Computed values

Sc₄Co₇Si₆ in Im3̄m was studied in r²SCAN, where its C11 equals 296 GPa, its C12 equals 91.0 GPa and its C44 equals 128 GPa. YInWO₆ in P4₂nm was studied in r²SCAN, where its C11 equals 228 GPa, its C12 equals 164 GPa, its C13 equals 128 GPa, its C33 equals 382 GPa, its C44 equals 62.3 GPa and its C66 equals 160 GPa. Within r²SCAN, TlAg(CO₃)₂ in R3̄ is found to have a C15 of -0.1 GPa. Mg₂PdBi₂ in Ibam was studied in r²SCAN, where its C44 equals 17.2 GPa, its C55 equals 11.5 GPa and its C66 equals 12.5 GPa. BaB2Se4 in Cc was studied in r²SCAN+rVV10 and r²SCAN, where its C44 equals 23.2 GPa, its C55 equals 22.6 GPa, its C66 equals 16.8 GPa, its C15 equals -9.7 GPa, its C25 equals -2.0 GPa and its C35 equals -23.7 GPa. CaAuAl₂ in Cmcm was studied in r²SCAN, where its C11 equals 154 GPa, its C12 equals 54.1 GPa, its C13 equals 73.0 GPa, its C22 equals 109 GPa, its C23 equals 21.8 GPa and its C33 equals 117 GPa. Within r²SCAN+rVV10, TlZrPS5 in P-1 is found to have a C45 of -3.2 GPa, a C46 of 1.5 GPa and a C56 of -1.2 GPa. Sr₃Al₁₁ in Immm was studied in r²SCAN, where its C44 equals 35.3 GPa, its C55 equals 43.5 GPa and its C66 equals 43.2 GPa. Sc₂V₃Si₄ in P2₁/c was studied in r²SCAN, where its C11 equals 267 GPa, its C12 equals 81.0 GPa, its C13 equals 58.6 GPa, its C22 equals 268 GPa, its C23 equals 57.4 GPa and its C33 equals 320 GPa. Ta₇Nb₂ in P3̄m1 was studied in r²SCAN, where its C11 equals 281 GPa, its C12 equals 154 GPa, its C13 equals 154 GPa, its C33 equals 282 GPa, its C44 equals 59.0 GPa and its C14 equals -2.8 GPa. MnTe in F-43m was studied in r²SCAN+rVV10 and PBEsol+U, where its C11 equals 52.3 GPa, its C12 equals 37.4 GPa and its C44 equals 15.5 GPa. When MnTe (F-43m) is measured, the C11 is 50 GPa (film, Brillouin light scattering), the C12 is 31 GPa (film, Brillouin light scattering) and the C44 is 14.7 GPa (film, Brillouin light scattering). Within r²SCAN, YPd₂Ga₂ in P4/nmm is found to have a C11 of 132 GPa, a C12 of 93.2 GPa, a C13 of 122 GPa, a C33 of 134 GPa, a C44 of 34.8 GPa and a C66 of 12.6 GPa. Na₃AuIn₂ in Fd3̄m was studied in r²SCAN, where its C11 equals 48.6 GPa, its C12 equals 20.1 GPa and its C44 equals 14.7 GPa. TmS in Fm-3m was studied in r²SCAN, where its C11 equals 274 GPa, its C12 equals 30.3 GPa and its C44 equals 26.2 GPa. Within r²SCAN, La4Ir3Pd in Pmm2 is found to have a C44 of 37.4 GPa, a C55 of 17.1 GPa and a C66 of 22.8 GPa. Y₄CoB₁₄ in P4/mnc was studied in r²SCAN, where its C11 equals 454 GPa, its C12 equals 86.6 GPa, its C13 equals 57.4 GPa, its C33 equals 407 GPa, its C44 equals 147 GPa and its C66 equals 156 GPa. Within r²SCAN, TiCrMnIr in F-43m is found to have a C11 of 269 GPa, a C12 of 117 GPa and a C44 of 123 GPa. Within r²SCAN+rVV10, C₆H₁₀Cl₆O₂ in P2₁/c is found to have a C11 of 24.3 GPa, a C12 of 6.0 GPa, a C13 of 4.0 GPa, a C22 of 18.4 GPa, a C23 of 8.6 GPa and a C33 of 16.6 GPa. Within r²SCAN+rVV10, Y₆AlBi₂ in P6̄2m is found to have a C11 of 107 GPa, a C12 of 43.2 GPa, a C13 of 38.6 GPa, a C33 of 87.9 GPa and a C44 of 39.4 GPa. Within r²SCAN, Sc₄NiCu₂Ga in R3̄m is found to have a C11 of 159 GPa, a C12 of 77.2 GPa, a C13 of 57.8 GPa, a C33 of 178 GPa, a C44 of 44.7 GPa and a C14 of -12.5 GPa. C₂₀H₁₄CdN₁₆S₂ in P1̄ was studied in r²SCAN+rVV10, where its C24 equals -2.5 GPa, its C25 equals 0.9 GPa, its C26 equals -6.5 GPa, its C34 equals -11.2 GPa, its C35 equals -9.4 GPa and its C36 equals -0.5 GPa. hexagonal Mn₃Sn was studied in r²SCAN, where its C11 equals 137 GPa, its C12 equals 46.2 GPa, its C13 equals 38.6 GPa, its C33 equals 168 GPa and its C44 equals 46.1 GPa. Measurements on it find a C13 of 18.1 GPa (hexagonal kagome, antiferromagnetic, single crystal, 300 K, resonant ultrasound spectroscopy), a C33 of 165.3 GPa (hexagonal kagome, antiferromagnetic, single crystal, 300 K, resonant ultrasound spectroscopy) and a C44 of 52 GPa (hexagonal kagome, antiferromagnetic, single crystal, 300 K, resonant ultrasound spectroscopy). Within r²SCAN, V₅Se₈ in C2/m is found to have a C46 of -5.3 GPa. CrV₂O₆ in P4₂/mnm was studied in r²SCAN+U, where its C11 equals 264 GPa, its C12 equals 194 GPa, its C13 equals 149 GPa, its C33 equals 494 GPa, its C44 equals 114 GPa and its C66 equals 237 GPa. Within r²SCAN, K₃CdH₅ in I4/mcm is found to have a C11 of 28.0 GPa, a C12 of 7.5 GPa, a C13 of 12.0 GPa, a C33 of 34.7 GPa, a C44 of 15.4 GPa and a C66 of 11.9 GPa. Within r²SCAN, Ni₈SiP₂ in Immm is found to have a C44 of 97.1 GPa, a C55 of 82.5 GPa and a C66 of 101 GPa. Within r²SCAN, Sr₂GaSn₂ in C2/m is found to have a C46 of -5.4 GPa. Within r²SCAN+rVV10, SnBiAs₂ in R3̄m is found to have a C11 of 116 GPa, a C12 of 42.5 GPa, a C13 of 57.0 GPa, a C33 of 108 GPa, a C44 of 52.4 GPa and a C14 of 20.0 GPa. SnGeS2 in P21/m was studied in r²SCAN+rVV10, where its C11 equals 37.4 GPa, its C12 equals 36.5 GPa, its C13 equals 12.8 GPa, its C22 equals 89.9 GPa, its C23 equals 15.4 GPa and its C33 equals 49.3 GPa. Ag2Mg2AsO6 in C2/m was studied in r²SCAN, where its C44 equals 8.5 GPa, its C55 equals 25.7 GPa, its C66 equals 76.4 GPa, its C15 equals -6.9 GPa, its C25 equals -8.6 GPa and its C35 equals -61.4 GPa. TiGeF6 in Fm-3m was studied in r²SCAN+U, where its C11 equals 142 GPa, its C12 equals 28.3 GPa and its C44 equals 6.9 GPa. Within r²SCAN, LaY₃Mn₄Si₄ in P4mm is found to have a C11 of 159 GPa, a C12 of 34.7 GPa, a C13 of 50.2 GPa, a C33 of 124 GPa, a C44 of 61.2 GPa and a C66 of 73.6 GPa.